La<sub>6</sub>PtSe<sub>2</sub>S<sub>3</sub> in C2/m by r²SCAN+rVV10 → energy above hull 29 meV/atom, cohesive energy 6.01 eV/atom, states at Fermi level 0.47 per eV per atom, unenhanced Sommerfeld coefficient 13.2 mJ/(mol K²), density 6.65 g/cm³, formation energy with spin-orbit coupling -2.165 eV/atom
Ag<sub>2</sub>GeTeO<sub>6</sub> in P-31c by DFT-r2SCAN → vibrational entropy (50 K) 30 J/(mol K), vibrational entropy (100 K) 78 J/(mol K), vibrational entropy (200 K) 161 J/(mol K), vibrational entropy (298 K) 230 J/(mol K), vibrational entropy (600 K) 380 J/(mol K), vibrational entropy (1000 K) 501 J/(mol K)
SrWN<sub>3</sub> in P1 by DFT-r2SCAN → vibrational entropy (50 K) 9.0 J/(mol K), vibrational entropy (100 K) 31.0 J/(mol K), vibrational entropy (200 K) 72.0 J/(mol K), vibrational entropy (298 K) 106.0 J/(mol K), vibrational entropy (600 K) 178.5 J/(mol K), vibrational entropy (1000 K) 238.5 J/(mol K)
LiNO2·H2O in P21/c by r²SCAN+rVV10 → vibrational entropy (50 K) 9.1 J/(mol K), vibrational entropy (100 K) 31.5 J/(mol K), vibrational entropy (200 K) 75.6 J/(mol K), vibrational entropy (298 K) 111.3 J/(mol K), vibrational entropy (600 K) 191.8 J/(mol K), vibrational entropy (1000 K) 263.2 J/(mol K); vs experiment: standard entropy = 121.3 J/(mol K) for LiH2NO3 (298.15 K, National Bureau of Standards evaluation of thermochemical measurements)
tetragonal silicon disulfide (SiS2) by DFT-r2SCAN → mean linear thermal expansion coefficient at 300 K 8.995 10⁻⁶/K, mean Grüneisen parameter at 300 K 0.512, heat capacity at constant pressure at 300 K 61.05 J/(mol K), entropy at 298.15 K 68.37 J/(mol K); vs experiment: SiS2 (Ibam): heat capacity = 77.5 J/(mol K) (298 K), standard entropy = 80 J/(mol K)
Ca2RuGe2 in C2/m by DFT-r2SCAN → energy above hull 36 meV/atom, cohesive energy 4.27 eV/atom, states at Fermi level 0.54 per eV per atom, unenhanced Sommerfeld coefficient 6.35 mJ/(mol K²), density 5.01 g/cm³
LaAgOS in P4bm by DFT-r2SCAN → vibrational entropy (50 K) 20.4 J/(mol K), vibrational entropy (100 K) 51.6 J/(mol K), vibrational entropy (200 K) 100.8 J/(mol K), vibrational entropy (298 K) 135.6 J/(mol K), vibrational entropy (600 K) 201.6 J/(mol K), vibrational entropy (1000 K) 251.6 J/(mol K)
CoPt<sub>4</sub>Ni<sub>3</sub> in I4/mmm, at 1.5 GPa by PBEsol+DMFT → electronic heat capacity coefficient γ 70.912 mJ/(mol K²)
Cu2AuInS4 in I-42m by DFT-r2SCAN → isochoric heat capacity (50 K) 64.8 J/(mol K), isochoric heat capacity (100 K) 116.0 J/(mol K), isochoric heat capacity (200 K) 168.0 J/(mol K), isochoric heat capacity (298 K) 184.0 J/(mol K), isochoric heat capacity (600 K) 195.2 J/(mol K), isochoric heat capacity (1000 K) 198.4 J/(mol K)
a-Fe<sub>73</sub>B<sub>18</sub>Ni<sub>9</sub> by DFT-r2SCAN (remark: a learned potential made the glass) → vibrational entropy at 300 K 3.03 k_B per atom, zero-point energy 47.7 meV/atom
In<sub>31</sub>AlN<sub>32</sub> in Pm-3m by r²SCAN, harmonic, at constant volume → harmonic heat capacity at 298 K by r2SCAN 1338 J/(mol K)
La<sub>2</sub>NiRh in Fm-3m by DFT-r2SCAN → energy above hull 104 meV/atom, cohesive energy 4.93 eV/atom, states at Fermi level 0.54 per eV per atom, unenhanced Sommerfeld coefficient 5.08 mJ/(mol K²), density 8.11 g/cm³